{"formula": "HfO₇Si₂Sr", "sg": "Cmcm", "xc": "r²SCAN", "volume [Å³ per atom]": 12.9}
{"formula": "F₄Mn₃O₂", "sg": "P-1", "xc": "r2SCAN+U", "volume [Å³ per atom]": 11.7}
{"formula": "PbSnTe₂", "sg": "P2/m", "xc": "PET-OMAD-S (machine-learned potential)", "volume [Å³ per atom]": 32.3}
{"formula": "scheelite-type BaO₄W", "case": "under 4.5 GPa", "xc": "PBEsol", "volume [Å³ per atom]": 15.4}
{"formula": "Cl₆CuNa₂Sn", "sg": "R3", "xc": "r²SCAN", "volume [Å³ per atom]": 23.8}
{"formula": "AsLaNiO₆", "sg": "P2₁/m", "xc": "r²SCAN", "volume [Å³ per atom]": 12.7}
{"formula": "zinc-blende CdTe", "sg": "F-43m", "xc": "LDA", "volume [Å³ per atom]": 33.2, "lab value": "volume 34.01 Å³/atom (diffraction)"}
{"formula": "MoRu₅Sc₄", "sg": "P4/mmm", "xc": "r²SCAN", "volume [Å³ per atom]": 16.0}
{"formula": "Br₂Cl₄InSc", "sg": "C2", "xc": "LDA", "volume [Å³ per atom]": 25.7}
{"formula": "AsIn₃P₂", "sg": "I-4m2", "xc": "r²SCAN", "volume [Å³ per atom]": 26.6}
{"formula": "HfSiO4", "sg": "I41/amd", "case": "at 10 GPa", "xc": "WC", "volume [Å³ per atom]": 10.3, "lab value": "HfSiO4 (I41/amd) at ambient pressure: volume 10.73 Å³/atom (diffraction)"}
{"formula": "I₈In₃K₃Sr", "sg": "R-3m", "xc": "r2SCAN+rVV10", "volume [Å³ per atom]": 44.8}
{"formula": "Tutton's salt (NH₄)₂Co(SO₄)₂·6H₂O", "xc": "r2SCAN+U+rVV10", "volume [Å³ per atom]": 8.5, "lab value": "volume 8.86 Å³/atom (298 K, diffraction)"}
{"formula": "ScZrPd2", "sg": "Cmcm", "xc": "r²SCAN", "volume [Å³ per atom]": 18.4}
{"formula": "CrSe₄Tl₃", "sg": "I-43m", "xc": "r2SCAN+rVV10", "volume [Å³ per atom]": 28.1}
{"formula": "stannite Cu₂HgS₄Sn", "xc": "LDA", "volume [Å³ per atom]": 20.3}
{"formula": "RuCrAs2", "sg": "Pmc21", "xc": "PBEsol", "volume [Å³ per atom]": 14.8}
{"formula": "Cu₁₋ₓPtₓ (x = 0.508)", "sg": "Fm-3m", "case": "randomly mixed alloy", "xc": "r²SCAN", "volume [Å³ per atom]": 13.6}
{"formula": "TiHfTaSe6", "sg": "P3m1", "xc": "r2SCAN+rVV10", "volume [Å³ per atom]": 23.1}
{"formula": "ordered Ba₀.₅Ca₀.₅Te₂", "sg": "P4/nbm", "xc": "r2SCAN+rVV10", "volume [Å³ per atom]": 34.6}
{"formula": "BaO₂Zn", "sg": "Cmcm", "xc": "PET-OMAD-S (machine-learned potential)", "volume [Å³ per atom]": 15.2, "lab value": "BaO2Zn (P3121): volume 16.84 Å³/atom (diffraction)"}
{"formula": "CsKCd2As2", "sg": "P3m1", "xc": "PET-OMat-S+D3(BJ) (machine-learned potential)", "volume [Å³ per atom]": 34.9}
{"formula": "Ga₂Ni₂Sr", "sg": "I4/mmm", "xc": "SevenNet-0 (machine-learned potential)", "volume [Å³ per atom]": 18.8}
{"formula": "B₂Be₃Mo₂", "sg": "C2/m", "xc": "r²SCAN", "volume [Å³ per atom]": 9.3}